DFT results

Y2O2(O2) (C2/m) was studied in r²SCAN, where its K/μ equals 3.06, its longitudinal wave velocity equals 6.42 km/s, its transverse sound velocity equals 3.06 km/s, its mean acoustic wave velocity equals 3.44 km/s, its θ_D equals 438 K and its glass limit of κ_lat equals 1.3 W/(m·K). NiAl2Se4 (R-3m) was studied in r2SCAN+rVV10, where its K/μ equals 1.77, its longitudinal wave velocity equals 3.89 km/s, its transverse sound velocity equals 2.21 km/s, its mean acoustic wave velocity equals 2.46 km/s, its θ_D equals 259 K and its glass limit of κ_lat equals 0.58 W/(m·K). ordered Hg0.8Cd0.2Se (I-4m2) was studied in r2SCAN+rVV10, where its K/μ equals 4.05, its longitudinal wave velocity equals 3.02 km/s, its transverse sound velocity equals 1.30 km/s, its mean acoustic wave velocity equals 1.47 km/s, its θ_D equals 143 K and its glass limit of κ_lat equals 0.33 W/(m·K). BaRhIn (P21/c) was studied in r²SCAN (remark: metallic, and in good metals electrons carry most of the heat), where its K/μ equals 2.59, its longitudinal wave velocity equals 2.70 km/s, its transverse sound velocity equals 1.37 km/s, its mean acoustic wave velocity equals 1.53 km/s, its θ_D equals 148 K and its glass limit of κ_lat equals 0.32 W/(m·K). Ba3RhC4 (C2/m) was studied in r²SCAN (remark: metallic, and in good metals electrons carry most of the heat), where its K/μ equals 2.77, its longitudinal wave velocity equals 3.58 km/s, its transverse sound velocity equals 1.76 km/s, its mean acoustic wave velocity equals 1.98 km/s, its θ_D equals 211 K and its glass limit of κ_lat equals 0.51 W/(m·K). CH3KO4S (P21/c) was studied in r2SCAN+rVV10, where its K/μ equals 1.92, its longitudinal wave velocity equals 4.11 km/s, its transverse sound velocity equals 2.28 km/s, its mean acoustic wave velocity equals 2.54 km/s, its θ_D equals 337 K and its glass limit of κ_lat equals 0.96 W/(m·K). Within r²SCAN, Cu2VO3(PO4) (Cm) is found to have a K/μ of 1.96, a longitudinal wave velocity of 5.33 km/s, a transverse sound velocity of 2.94 km/s, a mean acoustic wave velocity of 3.27 km/s, a θ_D of 426 K and a glass limit of κ_lat of 1.2 W/(m·K). La8SnBi4Te3 (R-3m) was studied in r2SCAN+rVV10 (remark: metallic, and in good metals electrons carry most of the heat), where its K/μ equals 1.79, its longitudinal wave velocity equals 3.65 km/s, its transverse sound velocity equals 2.07 km/s, its mean acoustic wave velocity equals 2.30 km/s, its θ_D equals 209 K and its glass limit of κ_lat equals 0.40 W/(m·K). Within r²SCAN, CoPt (C2/m) (remark: metallic, and in good metals electrons carry most of the heat) is found to have a K/μ of 3.11, a longitudinal wave velocity of 4.43 km/s, a transverse sound velocity of 2.10 km/s, a mean acoustic wave velocity of 2.36 km/s, a θ_D of 297 K and a glass limit of κ_lat of 0.86 W/(m·K). Within r²SCAN, ordered Ta2.5Nb0.5Sn (P-4m2) (remark: metallic, and in good metals electrons carry most of the heat) is found to have a K/μ of 4.75, a longitudinal wave velocity of 4.17 km/s, a transverse sound velocity of 1.69 km/s, a mean acoustic wave velocity of 1.92 km/s, a θ_D of 215 K and a glass limit of κ_lat of 0.60 W/(m·K). Within r2SCAN+rVV10, SrAu3Bi3 (P63/m) (remark: metallic, and in good metals electrons carry most of the heat) is found to have a K/μ of 3.26, a longitudinal wave velocity of 2.60 km/s, a transverse sound velocity of 1.22 km/s, a mean acoustic wave velocity of 1.37 km/s, a θ_D of 136 K and a glass limit of κ_lat of 0.31 W/(m·K). Within r²SCAN, Ca2Co2Rh2IrB4 (Fmmm) (remark: metallic, and in good metals electrons carry most of the heat) is found to have a K/μ of 2.17, a longitudinal wave velocity of 6.30 km/s, a transverse sound velocity of 3.36 km/s, a mean acoustic wave velocity of 3.76 km/s, a θ_D of 477 K and a glass limit of κ_lat of 1.3 W/(m·K). Sr6Sc2Al4O15 (C2) was studied in r²SCAN, where its K/μ equals 1.70, its longitudinal wave velocity equals 6.89 km/s, its transverse sound velocity equals 3.96 km/s, its mean acoustic wave velocity equals 4.40 km/s, its θ_D equals 549 K and its glass limit of κ_lat equals 1.5 W/(m·K). Within r2SCAN+rVV10, MgPtTe2 (Immm) (remark: metallic, and in good metals electrons carry most of the heat) is found to have a K/μ of 1.46, a longitudinal wave velocity of 2.79 km/s, a transverse sound velocity of 1.67 km/s, a mean acoustic wave velocity of 1.84 km/s, a θ_D of 183 K and a glass limit of κ_lat of 0.38 W/(m·K). Within r²SCAN, Al2O3 (C2/m) is found to have a K/μ of 1.79, a longitudinal wave velocity of 10.1 km/s, a transverse sound velocity of 5.72 km/s, a mean acoustic wave velocity of 6.36 km/s, a θ_D of 903 K and a glass limit of κ_lat of 2.7 W/(m·K). In the lab, Al2O3 (R-3c) shows a transverse speed of sound of 6.402 km/s (295 K, Voigt-Reuss-Hill average of measured elastic constants). In the lab, Al2O3 (phase not stated) shows a longitudinal speed of sound of 10.85 km/s (298 K) and a Debye temperature of 923 K (approximate). rock-salt RbBr (Fm-3m) was studied in r2SCAN+rVV10, where its K/μ equals 2.11, its longitudinal wave velocity equals 2.74 km/s, its transverse sound velocity equals 1.48 km/s, its mean acoustic wave velocity equals 1.65 km/s, its θ_D equals 143 K and its glass limit of κ_lat equals 0.27 W/(m·K). Experimentally, it has a longitudinal speed of sound of 2.58 km/s (298 K), a transverse speed of sound of 1.387 km/s (rock salt, single crystal, 295 K, Hill average of single-crystal constants, ultrasonic pulse) and a Debye temperature of 131 K (calorimetric, low-temperature limit). Within r2SCAN+U, Sr2HfMoO6 (P21/c) is found to have a K/μ of 2.06, a longitudinal wave velocity of 6.43 km/s, a transverse sound velocity of 3.49 km/s, a mean acoustic wave velocity of 3.90 km/s, a θ_D of 490 K and a glass limit of κ_lat of 1.3 W/(m·K). Within r2SCAN+rVV10, SbOSe (C2) is found to have a K/μ of 1.72, a longitudinal wave velocity of 2.66 km/s, a transverse sound velocity of 1.52 km/s, a mean acoustic wave velocity of 1.69 km/s, a θ_D of 182 K and a glass limit of κ_lat of 0.41 W/(m·K). Within r²SCAN, TbNi4As2 (P42/mnm) (remark: metallic, and in good metals electrons carry most of the heat) is found to have a K/μ of 2.31, a longitudinal wave velocity of 5.23 km/s, a transverse sound velocity of 2.74 km/s, a mean acoustic wave velocity of 3.07 km/s, a θ_D of 380 K and a glass limit of κ_lat of 1.0 W/(m·K). Within r2SCAN+rVV10, Rb4PbBr6 (R-3c) is found to have a K/μ of 1.80, a longitudinal wave velocity of 2.55 km/s, a transverse sound velocity of 1.44 km/s, a mean acoustic wave velocity of 1.60 km/s, a θ_D of 143 K and a glass limit of κ_lat of 0.27 W/(m·K). Within r²SCAN, BaZnV2O7 (P21/c) is found to have a K/μ of 2.31, a longitudinal wave velocity of 4.33 km/s, a transverse sound velocity of 2.27 km/s, a mean acoustic wave velocity of 2.53 km/s, a θ_D of 312 K and a glass limit of κ_lat of 0.84 W/(m·K). Within r2SCAN+rVV10, La4As2PTe (P2/m) (remark: metallic, and in good metals electrons carry most of the heat) is found to have a K/μ of 1.70, a longitudinal wave velocity of 4.61 km/s, a transverse sound velocity of 2.64 km/s, a mean acoustic wave velocity of 2.94 km/s, a θ_D of 281 K and a glass limit of κ_lat of 0.57 W/(m·K). KMnH2BP2O9 (P21/c) was studied in r2SCAN+U, where its K/μ equals 2.17, its longitudinal wave velocity equals 5.53 km/s, its transverse sound velocity equals 2.95 km/s, its mean acoustic wave velocity equals 3.30 km/s, its θ_D equals 434 K and its glass limit of κ_lat equals 1.2 W/(m·K). Rh2PtGe4 (C2/m) was studied in r²SCAN (remark: metallic, and in good metals electrons carry most of the heat), where its K/μ equals 2.14, its longitudinal wave velocity equals 4.81 km/s, its transverse sound velocity equals 2.58 km/s, its mean acoustic wave velocity equals 2.88 km/s, its θ_D equals 338 K and its glass limit of κ_lat equals 0.86 W/(m·K).